First-principles data

When MnNiAl2 [P4/mmm] is calculated with DFT (r2SCAN), the states at the Fermi level per eV per atom of its element (Mn 3d) is 0.72, the states at the Fermi level per eV per atom of its element (Ni 3d) is 0.46 and the states at the Fermi level per eV per atom of its element (Al 3p) is 0.23. When a titanium-on-lead antisite defect in tetragonal lead(II) titanate [P4mm] is calculated with hybrid DFT (HSE06) (remark: further charges may be stable), the emission width at 300 K (electron capture at charge +2) is 0.66 eV. We ran r²SCAN+rVV10 on ordered Mg0.25Zn0.75Te [I-42m] (at T = 300 K) and found that its frequency below which heat is carried (50%) is 29 cm-1 and its frequency below which heat is carried (90%) is 66 cm-1. When Cs2TlTeSe [P21/m] is calculated with r²SCAN+rVV10, the unscreened plasma energy of free electrons is 2.41 eV, the least unscreened plasma energy over polarisations is 0.12 eV, the lowest plasmon is 1.66 eV, the interband onset is 1.85 eV, the width of clear window above plasmon is 0.19 eV and the sunlight absorbed by an opaque piece is 72 %. We ran DFT (r2SCAN) on RuO2 (ruthenia) [P42/mnm] (remark: The state that began with all its spins parallel has lost its moments, and lies 31 meV per spin above this order in r2SCAN, which is far less than parallel spins do in the model. So its spins don't follow the model, and none of these values can be relied on) and found that its mean spins with what they induce (Ru) is 1.19 μB. When SrLaRh [P3m1] is calculated with r²SCAN+rVV10, the resistivity times mean free path along worst axis is 51.3 ×10⁻¹⁶ Ω m². We ran r²SCAN + spin-orbit coupling on Cs3(B12H12)I [R-3m] and found that its valence spin splitting is 0.00 meV, its valence spin splitting coefficient α is 0.00 eV Å, its conduction spin splitting is 0.00 meV and its conduction spin splitting coefficient α is 0.00 eV Å. When AlB2-type hafnium diboride [P6/mmm] is calculated with DFT (r2SCAN), the mean phonon frequency (Hf) is 172 cm-1 and the mean phonon frequency (B) is 634 cm-1. We ran DFT (PBEsol) on Mg2Ti5C3 [R-3m] and found that its density is 3.81 g/cm³, its energy above competing phases is 37 meV/atom and its states at Fermi level is 0.59 per eV per atom. When MgNi4B4 [P42/n] is calculated with DFT (r2SCAN), the formation energy is -0.22 eV/atom. We ran DFT (r2SCAN) on BaCN2 (barium carbodiimide) [R-3m] and found that its electron density of states mass is 0.58 m_e, its effective density of conduction states at 300 K is 1.1e+19 per cm³, its distance to the next conduction band is 2.54 eV, its hole mass is 1.3 m_e, its hole density of states mass is 5.2 m_e and its effective density of valence states at 300 K is 2.9e+20 per cm³. When delafossite YCuO2 [R-3m] is calculated with DFT (r2SCAN), the mean electronic relative permittivity is 4.633, the long-wavelength refractive index (mean over directions) is 2.152 and the birefringence (extraordinary less ordinary index) is -0.157. When MgHgZnSe3 [P3m1] ((11-20) in-plane biaxial strain of -2%) is calculated with DFT (r2SCAN), the lowest optical phonon at the zone centre (negative if imaginary) is 25.81 cm⁻¹. We ran DFT (r2SCAN) on PtGeS [Pca21] (at T = 300 K) and found that its cubic forces at classical thermal displacements percent of harmonic is 12, its four phonon percent of heat carrying phonons scattering is 3 and its tunnelling percent of conductivity is 0.00. When Ca2RhSbO6 [P21/c] (at 300 K) is calculated with DFT (r2SCAN), the lattice thermal conductivity is 7.1 W/(m K), the isotopically pure lattice thermal conductivity is 7.1 W/(m K), the lattice thermal conductivity in 100 nm grains is 4.9 W/(m K), the lattice thermal diffusivity is 2.6 mm²/s, the isochoric heat capacity is 2.74 MJ/(m³ K) and the heat capacity weighted anharmonic linewidth percent of frequency is 1.8. In the lab, Li2CoSnS4 (Pc) shows a volume of 21.15 Å³/atom (296 K, diffraction). We ran PET-OMat-S (machine-learned potential) on Li2CoSnS4 [I-42m] and found that its volume is 21.0 Å³/atom.